YLiCs2F6 in #225 | r2SCAN (remark: without LO-TO splitting) | highest zone-center phonon frequency 447 cm⁻¹
Na3O3N in #35 | r2SCAN (remark: without LO-TO splitting) | highest zone-center phonon frequency 1297 cm⁻¹
Ga2PdLi in #225 | PET-OMAD-S (machine-learned potential) (remark: without LO-TO splitting) | highest zone-center phonon frequency 351 cm⁻¹
zinc-blende InP in F-43m, +2% uniaxial strain along [111], other dimensions held | GFN1-xTB (tight binding) (remark: without LO-TO splitting) | highest zone-center phonon frequency 323 cm⁻¹ [observed: unstrained InP (zinc blende, F-43m): highest zone-centre phonon = 302 cm⁻¹ (confocal micro-Raman)]
delafossite copper indium oxide in #166, under an applied pressure of 6 GPa | PET-OMAD-S (machine-learned potential) (remark: without LO-TO splitting) | highest zone-center phonon frequency 688 cm⁻¹ [observed: CuInO2 (3-layer polytype, R-3m) at ambient pressure: highest zone-centre phonon = 678 cm⁻¹ (powder, Raman)]
β-bismuth niobate | PBEsol (remark: without LO-TO splitting) | highest zone-center phonon frequency 863 cm⁻¹ [observed: highest zone-centre phonon = 900 cm⁻¹ (powder, Raman scattering at room temperature)]
NbHfSi2 in #71 | PBEsol (remark: without LO-TO splitting) | highest zone-center phonon frequency 364 cm⁻¹
ordered Si0.5Ge0.5 in #164, biaxial ε∥ = +2.4%, (0001) plane | PET-OMat-S (machine-learned potential) (remark: without LO-TO splitting) | highest zone-center phonon frequency 458 cm⁻¹ [observed: Si0.5Ge0.5 (diamond-type random alloy, Fd-3m): highest zone-centre phonon = 490 cm⁻¹ (film, 300 K, Raman scattering)]
GaCuTi2 in #123 | PET-OMAD-S (machine-learned potential) (remark: without LO-TO splitting) | highest zone-center phonon frequency 250 cm⁻¹
Heusler InCu2Y in #225 | LDA (remark: without LO-TO splitting) | highest zone-center phonon frequency 199 cm⁻¹
InSbS2 in #7 | r2SCAN (remark: without LO-TO splitting) | highest zone-center phonon frequency 345 cm⁻¹
GaSb2P3 in #119 | PBEsol (remark: without LO-TO splitting) | highest zone-center phonon frequency 342 cm⁻¹
Al2AsSb in P-4m2 | r2SCAN (remark: without LO-TO splitting) | highest zone-center phonon frequency 364 cm⁻¹
LuMgF5 in C2/c | r2SCAN (remark: without LO-TO splitting) | highest zone-center phonon frequency 583 cm⁻¹
cubic barium chloride | r2SCAN+rVV10 (remark: without LO-TO splitting) | highest zone-center phonon frequency 170 cm⁻¹
GaAlCl4 in P4/n | r2SCAN+D4 (remark: without LO-TO splitting) | highest zone-center phonon frequency 497 cm⁻¹